DFT results

crystal; symmetry; system; experimental value; theory; result
GaAl2; R-3m; -; -; a learned potential, harmonic, on a structure that the potential relaxed and DFT didn't; "minimum optical mode frequency at Γ from a machine-learning force field (MLFF, imaginary modes negative) 34 cm-1; ML-potential frequency of the top Gamma-point phonon excluding the LO shift 311 cm-1; phonon ω_min over cell-doubling q (ML potential, < 0 if imaginary) 22 cm-1; largest imaginary phonon frequency from a machine-learning potential (given as negative, 0 if none) 0 cm-1; maximum phonon frequency (machine-learning potential) 311 cm-1; average phonon frequency from a machine-learning interatomic potential 171 cm-1"
zinc phosphate; P-1; element: Zn; -; a learned potential, harmonic, on a structure that the potential relaxed and DFT didn't; "minimum optical mode frequency at Γ from a machine-learning force field (MLFF, imaginary modes negative) 38 cm-1; ML-potential frequency of the top Gamma-point phonon excluding the LO shift 1099 cm-1; phonon ω_min over cell-doubling q (ML potential, < 0 if imaginary) -35 cm-1; largest imaginary phonon frequency from a machine-learning potential (given as negative, 0 if none) -35 cm-1; maximum phonon frequency (machine-learning potential) 1204 cm-1"
RbSbCl2F2; C2/c; -; -; a learned potential, harmonic, on a structure that the potential relaxed and DFT didn't; "minimum optical mode frequency at Γ from a machine-learning force field (MLFF, imaginary modes negative) 35 cm-1; ML-potential frequency of the top Gamma-point phonon excluding the LO shift 569 cm-1; phonon ω_min over cell-doubling q (ML potential, < 0 if imaginary) -12 cm-1; largest imaginary phonon frequency from a machine-learning potential (given as negative, 0 if none) -12 cm-1; maximum phonon frequency (machine-learning potential) 580 cm-1"
SI2Cl2; P2/c; -; -; a learned potential, harmonic, on a structure that the potential relaxed and DFT didn't; "minimum optical mode frequency at Γ from a machine-learning force field (MLFF, imaginary modes negative) 26 cm-1; ML-potential frequency of the top Gamma-point phonon excluding the LO shift 527 cm-1; phonon ω_min over cell-doubling q (ML potential, < 0 if imaginary) -15 cm-1; largest imaginary phonon frequency from a machine-learning potential (given as negative, 0 if none) -15 cm-1; maximum phonon frequency (machine-learning potential) 527 cm-1"
AgScTe2; R3m; element: Ag; -; PET-OMAD, harmonic (on a structure that the potential relaxed and DFT didn't); "minimum optical mode frequency at Γ from a machine-learning force field (MLFF, imaginary modes negative) 58 cm-1; ML-potential frequency of the top Gamma-point phonon excluding the LO shift 243 cm-1; phonon ω_min over cell-doubling q (ML potential, < 0 if imaginary) 16 cm-1; largest imaginary phonon frequency from a machine-learning potential (given as negative, 0 if none) 0 cm-1; maximum phonon frequency (machine-learning potential) 254 cm-1; average phonon frequency from a machine-learning interatomic potential 116 cm-1"
CsK3AuSb; Cmcm; element: Cs; -; a learned potential, harmonic, on a structure that the potential relaxed and DFT didn't; "minimum optical mode frequency at Γ from a machine-learning force field (MLFF, imaginary modes negative) 25 cm-1; ML-potential frequency of the top Gamma-point phonon excluding the LO shift 152 cm-1; phonon ω_min over cell-doubling q (ML potential, < 0 if imaginary) 19 cm-1; largest imaginary phonon frequency from a machine-learning potential (given as negative, 0 if none) 0 cm-1; maximum phonon frequency (machine-learning potential) 155 cm-1; average phonon frequency from a machine-learning interatomic potential 76 cm-1"
CsAgSiCl6; P-1; -; -; PET-MAD, harmonic (on a structure that the potential relaxed and DFT didn't); "minimum optical mode frequency at Γ from a machine-learning force field (MLFF, imaginary modes negative) 13 cm-1; ML-potential frequency of the top Gamma-point phonon excluding the LO shift 625 cm-1; phonon ω_min over cell-doubling q (ML potential, < 0 if imaginary) 6 cm-1; maximum phonon frequency (machine-learning potential) 625 cm-1"
sodium tetrafluoroaluminate; P21/m; -; -; a learned potential, harmonic, on a structure that the potential relaxed and DFT didn't; "minimum optical mode frequency at Γ from a machine-learning force field (MLFF, imaginary modes negative) 49 cm-1; ML-potential frequency of the top Gamma-point phonon excluding the LO shift 722 cm-1; phonon ω_min over cell-doubling q (ML potential, < 0 if imaginary) 38 cm-1; maximum phonon frequency (machine-learning potential) 812 cm-1; average phonon frequency from a machine-learning interatomic potential 332 cm-1; MLIP ratio of the top to the bottom of the first phonon gap (1 if gapless) 1"
SrPd2H3; Immm; -; -; a learned potential, harmonic, on a structure that the potential relaxed and DFT didn't; "minimum optical mode frequency at Γ from a machine-learning force field (MLFF, imaginary modes negative) 109 cm-1; ML-potential frequency of the top Gamma-point phonon excluding the LO shift 1070 cm-1; phonon ω_min over cell-doubling q (ML potential, < 0 if imaginary) 45 cm-1; largest imaginary phonon frequency from a machine-learning potential (given as negative, 0 if none) 0 cm-1; maximum phonon frequency (machine-learning potential) 1139 cm-1; average phonon frequency from a machine-learning interatomic potential 409 cm-1"
calcium carbonate; R32; -; CaCO3 (Pnma): highest zone-centre phonon = 1575 cm⁻¹ (298 K, Raman spectroscopy); PET-OMAD, harmonic (on a structure that the potential relaxed and DFT didn't); "minimum optical mode frequency at Γ from a machine-learning force field (MLFF, imaginary modes negative) 93 cm-1; ML-potential frequency of the top Gamma-point phonon excluding the LO shift 1391 cm-1; phonon ω_min over cell-doubling q (ML potential, < 0 if imaginary) 18 cm-1; largest imaginary phonon frequency from a machine-learning potential (given as negative, 0 if none) 0 cm-1; maximum phonon frequency (machine-learning potential) 1510 cm-1; average phonon frequency from a machine-learning interatomic potential 526 cm-1"
CsNi3F12; P-3; -; -; PET-OMat, harmonic (on a structure that the potential relaxed and DFT didn't); "minimum optical mode frequency at Γ from a machine-learning force field (MLFF, imaginary modes negative) -22 cm-1; ML-potential frequency of the top Gamma-point phonon excluding the LO shift 587 cm-1; maximum phonon frequency (machine-learning potential) 593 cm-1"
Ca4SnW2O12; R-3; -; -; a learned potential, harmonic, on a structure that the potential relaxed and DFT didn't; "minimum optical mode frequency at Γ from a machine-learning force field (MLFF, imaginary modes negative) 95 cm-1; ML-potential frequency of the top Gamma-point phonon excluding the LO shift 879 cm-1; phonon ω_min over cell-doubling q (ML potential, < 0 if imaginary) 44 cm-1; largest imaginary phonon frequency from a machine-learning potential (given as negative, 0 if none) 0 cm-1; maximum phonon frequency (machine-learning potential) 880 cm-1; average phonon frequency from a machine-learning interatomic potential 356 cm-1"
TlPdPSe4; P42/mcm; element: Tl; -; a learned potential, harmonic, on a structure that the potential relaxed and DFT didn't; "minimum optical mode frequency at Γ from a machine-learning force field (MLFF, imaginary modes negative) 4 cm-1; ML-potential frequency of the top Gamma-point phonon excluding the LO shift 492 cm-1; phonon ω_min over cell-doubling q (ML potential, < 0 if imaginary) -13 cm-1; maximum phonon frequency (machine-learning potential) 494 cm-1"
LiCl3; Pnma; -; -; a learned potential, harmonic, on a structure that the potential relaxed and DFT didn't; "minimum optical mode frequency at Γ from a machine-learning force field (MLFF, imaginary modes negative) -30 cm-1; ML-potential frequency of the top Gamma-point phonon excluding the LO shift 547 cm-1; phonon ω_min over cell-doubling q (ML potential, < 0 if imaginary) -27 cm-1; largest imaginary phonon frequency from a machine-learning potential (given as negative, 0 if none) -30 cm-1; maximum phonon frequency (machine-learning potential) 548 cm-1"
NaPd2H2; I4/mmm; element: H; -; PET-OMAD, harmonic (on a structure that the potential relaxed and DFT didn't); "minimum optical mode frequency at Γ from a machine-learning force field (MLFF, imaginary modes negative) 56 cm-1; ML-potential frequency of the top Gamma-point phonon excluding the LO shift 813 cm-1; phonon ω_min over cell-doubling q (ML potential, < 0 if imaginary) 27 cm-1; largest imaginary phonon frequency from a machine-learning potential (given as negative, 0 if none) 0 cm-1; maximum phonon frequency (machine-learning potential) 872 cm-1; average phonon frequency from a machine-learning interatomic potential 367 cm-1"
NbSeCl; P-3m1; -; -; PET-MAD, harmonic (on a structure that the potential relaxed and DFT didn't); "minimum optical mode frequency at Γ from a machine-learning force field (MLFF, imaginary modes negative) 6 cm-1; ML-potential frequency of the top Gamma-point phonon excluding the LO shift 362 cm-1; phonon ω_min over cell-doubling q (ML potential, < 0 if imaginary) 2 cm-1; largest imaginary phonon frequency from a machine-learning potential (given as negative, 0 if none) 0 cm-1; maximum phonon frequency (machine-learning potential) 362 cm-1; average phonon frequency from a machine-learning interatomic potential 203 cm-1"